{"compound": "hexagonal iron monogermanide", "space_group": "No. 191", "system": "at the r2SCAN geometry", "method": "RPA", "enthalpy of formation [eV atom⁻¹]": -0.04}
{"compound": "Fe2GeO5", "space_group": "No. 63", "method": "r2SCAN+U", "enthalpy of formation [eV atom⁻¹]": -1.74}
{"compound": "GaSiO2", "space_group": "P-6m2", "method": "r2SCAN meta-GGA", "enthalpy of formation [eV atom⁻¹]": -2.11}
{"compound": "full-Heusler ScCo2Ga", "method": "r2SCAN meta-GGA", "enthalpy of formation [eV atom⁻¹]": -0.35}
{"compound": "Zn7FeScO10", "space_group": "R3m", "method": "r2SCAN+U", "enthalpy of formation [eV atom⁻¹]": -1.99}
{"compound": "karrooite (magnesium dititanate)", "method": "DFT-LDA", "enthalpy of formation [eV atom⁻¹]": -3.41, "lab value": "formation enthalpy = -2508 kJ/mol (powder, 298 K, quoted from thermochemical tables)"}
{"compound": "ScPd2Ga7", "space_group": "No. 139", "method": "AM05", "remark": "doubtful: it includes the strain energy of another functional's geometry", "enthalpy of formation [eV atom⁻¹]": -0.50}
{"compound": "BaCaS2", "space_group": "I41/amd", "method": "r2SCAN meta-GGA", "enthalpy of formation [eV atom⁻¹]": -2.36}
{"compound": "cesium hexaiodotellurate(IV)", "space_group": "No. 225", "method": "HSE06+D3", "enthalpy of formation [eV atom⁻¹]": -0.92}
{"compound": "TiCo2Al5", "space_group": "No. 139", "method": "r2SCAN meta-GGA", "enthalpy of formation [eV atom⁻¹]": -0.47}
{"compound": "YNb2Si2", "space_group": "No. 139", "method": "r2SCAN meta-GGA", "enthalpy of formation [eV atom⁻¹]": -0.74}
{"compound": "ordered Hg0.5Zn0.5Se", "space_group": "No. 33", "method": "HSE06 hybrid DFT", "enthalpy of formation [eV atom⁻¹]": -0.59}
{"compound": "LaSn2BiO6", "space_group": "No. 148", "method": "r2SCAN meta-GGA", "enthalpy of formation [eV atom⁻¹]": -1.74}
{"compound": "Y5Zn", "space_group": "No. 123", "method": "r2SCAN meta-GGA", "enthalpy of formation [eV atom⁻¹]": -0.09}
{"compound": "ScSb", "space_group": "P4/mmm", "method": "OFR2", "enthalpy of formation [eV atom⁻¹]": -0.65, "lab value": "ScSb (Fm-3m): formation enthalpy = -224 kJ/mol (298 K, direct synthesis calorimetry)"}
{"compound": "K3Ta2AsSe11", "space_group": "Cc", "method": "BEEF-vdW", "enthalpy of formation [eV atom⁻¹]": -0.73}